Crystal; Space group; lab value; Functional; Remark; Result
orthorhombic cesium zinc zirconium selenide Cs2ZnZrSe4; Fddd, #70; -; r2SCAN+rVV10; -; "lattice thermal conductivity κ_a at 300 K from r2SCAN BTE calculations 1.40 W/m·K; κ_lat,b (300 K, BTE, r2SCAN) 0.42 W/m·K; lattice thermal conductivity along the c axis at 300 K (BTE, r2SCAN) 0.26 W/m·K; Λ at κ_cum/κ_L = 0.5 (r2SCAN phonon BTE, 300 K) 4.6 nm; directionally averaged lattice thermal conductivity κ_l at 300 K for a monoisotopic composition (Peierls–Boltzmann equation, r2SCAN) 0.70 W/m·K; four-phonon scattering rate of heat-carrying phonons normalized to their total rate at 300 K (Boltzmann equation, r2SCAN functional) 15.0 %"
rhombohedral LaLuO6SiZn; R3, #146; -; HSE06; -; calculated direct gap E_g,dir 6.483 eV
paraelectric hexagonal MnO3Y; -; MnO3Y (hexagonal ferroelectric, P63cm): ordered moment = 3.09 μB (for Mn, 1.5 K, neutron powder diffraction); r2SCAN+U; -; highest spin moment in any atom-centred sphere 3.24 μB
monoclinic cesium silver molybdenum sulfide CsAgMoS4; P2, #3; -; r2SCAN+rVV10; -; net spin moment 0.00 Bohr magnetons per atom
tetragonal Zr2Ni (110) grown on hexagonal BN (0001); -; -; r2SCAN+rVV10; this method failed a lab check: work of separation; ideal work of separation (W_sep) 0.69 J/m²
cubic thulium nickel silicide Tm3Ni6Si2; Im-3m, #229; -; r2SCAN; -; "ε_1 at 633 nm -13; imaginary part of the dielectric function at 633 nm 30"
tetragonal barium gold indium germanide Ba2Au3In4Ge; P-4m2, #115; -; r2SCAN; -; worst-axis resistivity scaling figure of merit ρ_0 × λ 48.6 ×10⁻¹⁶ Ω m²
monoclinic La6RhAu3 intermetallic; P21/c, #14; -; r2SCAN; -; atomic volume 31.6 Å3/atom